compound, symmetry, case, functional, average volume per atom [Å3/atom], measured
PdAu2Ga8, C2/m, -, r2SCAN, 18, -
TaMo5, Cmmm, -, HSE06, 16, -
K4NpO5, P-1, -, r2SCAN+U, 18, -
In8BiSb, P-3m1, 1 + 1 superlattice, MACE-MPA-0 (machine-learned potential), 28, -
Ba2Pd2Zn15, R-3m, -, r2SCAN, 17, -
Sn2P2O7, C2/c, -, r2SCAN+rVV10, 15, "Sn2P2O7 (P-1): volume = 15.19 Å³/atom (293 K, diffraction)"
PbGdF5, C2/c, -, r2SCAN, 14, -
V3B2, P4/mbm, spin polarisation off, r2SCAN, 10, V3B2 (P4/mbm): volume = 10.02 Å³/atom (diffraction)
Ag3SnF7, R3m, -, PBEsol, 14, -
BaCd2N2, P-3m1, -, r2SCAN, 18, -
ZnTe, F-43m, -, r2SCAN, 29, volume = 28.22 Å³/atom (diffraction)
Hf2PdZn, P4/mmm, -, r2SCAN, 18, -